First-principles data

1T-tin(IV) selenide, Ge incorporated on the Se sublattice, 1 in 18 by r²SCAN+rVV10 => lattice constant a 3.825 Å, lattice constant c 6.107 Å, mean distance from the doped site to its 3 nearest neighbours 2.569 Å, change in volume per atom -1.852 %
Cd2ZnI6 in P21/c by DFT (r2SCAN) => net magnetic moment 0.00 μB/atom
lanthanum orthoantimonate in P21/c, F incorporated on the O sublattice, site 4e at 0.09 0.12 0.33 by r²SCAN with HSE06 band edges => zero phonon line (hole capture at charge -1) 3.18 eV, relaxation energy (hole capture at charge -1) 1.41 eV, mean phonon energy (hole capture at charge -1) 52 meV, lower bound on the Huang Rhys factor (hole capture at charge -1) 27.4, classical barrier to nonradiative capture (hole capture at charge -1) 0.55 eV, emission peak if radiative (hole capture at charge -1) 1.77 eV
Al2Se3 in I41md by r²SCAN+rVV10 => volume 27.2 Å³/atom; vs measured: Al2Se3 (Cc): volume 24.63 Å³/atom (diffraction)
MnLa2O6 in C2/c, at 600 K by r²SCAN+U => lattice thermal conductivity within one 100 nm grain (a) 1.2 W/(m K), lattice thermal conductivity within one 100 nm grain (b) 1.6 W/(m K), lattice thermal conductivity within one 100 nm grain (c) 1.8 W/(m K)
Ca2MnSbO6 in C2/m, +3.6% shear strain between [001] and [010] by DFT (LDA) (remark: not the ground state) => largest spin moment on one atom 3.768 μB
hafnium disulphide, Nb incorporated on the Hf sublattice in a sheet, 1 in 16 by hybrid DFT (HSE06) => net spin moment of the cell 1 μB, largest spin moment on one atom 0.536 μB
K2CuV2O7 in P-421m by r²SCAN+rVV10 => bulk modulus 44 GPa
IrSr6Na2 in Fm-3m by DFT (r2SCAN) (remark: the magnetic order is undecided) => largest atomic moment 0.02 μB, magnetisation 0.01 T, size of the spin polarisation at Fermi level 6 %
Ge2OF5 in C2/m by DFT (r2SCAN) => distance to the next valence band 0.71 eV
NiLa2Sb4 in P-4m2 by r²SCAN+rVV10 (remark: metallic, and in good metals electrons carry most of the heat) => electronic thermal conductivity by Wiedemann Franz at 300 K (r2SCAN) 19 W/(m K), longitudinal sound speed 4.03 km/s, minimum lattice thermal conductivity 0.51 W/(m K)
PdNi3Y2Si4 in P-4m2 by DFT (r2SCAN) => absorption of a small sphere in water (400 to 700 nm) 19 μm²/μm³, absorption of a small sphere in water (700 to 1350 nm) 7.3 μm²/μm³